Computed values

At the r²SCAN+rVV10 with independent particles and HSE06's gap level, AlInN₂ (Pna2₁, #33) shows an Abbe value of 13.3, a variation of the optical absorption onset with polarisation of 0.03 eV, an independent-particle electronic dielectric constant of 5.09 and an α(589 nm) of 0.00 per μm.
At the optB88-vdW level, Sn₃Si₂ (I4₁/amd, #141) shows a wavenumber of the lowest-lying optical phonon at the Brillouin zone centre (negative if imaginary) of 37.34 cm^-1.
According to CHGNet 0.3.0+D3(BJ) (machine-learned potential), δ-GaSe (ε_[112̄0] = +1%, uniaxial) has an atomic volume of 23.9 Å3/atom. Measurements on unstrained GaSe (P63mc) find a volume of 24.41 Å³/atom (diffraction).
According to r²SCAN+rVV10, PtK₃P₂ (C2/c, #15) has a Bader volume averaged over K sites of 23.1 Å³, a Bader volume averaged over Pt sites of 39.2 Å³ and a Bader volume averaged over P sites of 30.8 Å³.
According to r²SCAN, PaFrB₂O₆ (Pmn2₁, #31) has a formation energy from the elements of -2.99 eV per atom.
At the r²SCAN+rVV10 level, NiBiTe (P3m1, #156) shows a bandwidth of hyperbolic dispersion of 0.00 eV and an absorptive part ε2 of the interband dielectric function averaged from 800 to 2500 nm of 29.
At the r²SCAN level, NiYSrSe₃ (C2/m, #12) shows a formation energy from the elements of -1.71 eV per atom.
According to r²SCAN+U+rVV10, Co(H2SeO3)2Cl2·2H2O (P21/c) has a Bader volume averaged over Co sites of 9.4 Å³, a Bader volume averaged over H sites of 1.7 Å³, a Bader volume averaged over Se sites of 14.8 Å³, a Bader volume averaged over Cl sites of 29.3 Å³ and a Bader volume averaged over O sites of 15.0 Å³.
At the r²SCAN level, the (112) surface of Hf2Pt3 (I4/mmm) shows a work function Φ of 4.12 eV.
According to r²SCAN, IrCa₃SrO₆ (C2, #5) has a vibrational Helmholtz free energy at 50 K of 55 meV/atom, a vibrational Helmholtz free energy at 100 K of 54 meV/atom, a vibrational Helmholtz free energy at 200 K of 43 meV/atom, a vibrational Helmholtz free energy at 298 K of 25 meV/atom, a vibrational Helmholtz free energy at 600 K of -71 meV/atom and a vibrational Helmholtz free energy at 1000 K of -254 meV/atom.
At the r²SCAN level, GdSiBO₅ (P3₁, #144) shows a saturation magnetisation μ_0M_s of 0.95 T.
According to r²SCAN, MnK₃H₅ (I4/mcm, #140) has a Bader volume averaged over K sites of 22.5 Å³, a Bader volume averaged over Mn sites of 18.3 Å³ and a Bader volume averaged over H sites of 15.8 Å³.
At the PET-OMAD-S (machine-learned potential) level, Cd₂Na₂Cs₂Te₃Se (C2, #5) (remark: without LO-TO splitting) shows a top zone-centre optical mode of 226 cm^-1.
According to r²SCAN, Bi₂Ti₃P₆O₂₄ (R3, #146) has a shear modulus of 32.8 GPa, an E-modulus of 83.2 GPa, a Poisson's ratio ν of 0.27, a density of 4.08 g/cm^3, a K of 59.2 GPa and a universal anisotropy index (5G_V/GR + KV/KR − 6) of 0.44.
At the r²SCAN level, Ca2AgAl6 (C2/m) shows an unscreened plasma energy of the conduction electrons of 4.73 eV, a minimum Drude plasma frequency over polarization directions of 4.33 eV, a first (lowest) plasmon energy of 13.35 eV, a plasmonic FOM (−Re ε/Im ε) at 633 nm of 0.33, an absorptance averaged over the solar spectrum in the opaque limit of 33 % and a daylight transmission at 10 nm thickness of 17 %.
At the r²SCAN level, LaRhPO (P4/nmm) shows a reflectance at 450 nm of 34 %, a reflectance at 550 nm of 39 %, a reflectance at 633 nm of 32 % and a reflectance at 650 nm of 31 %.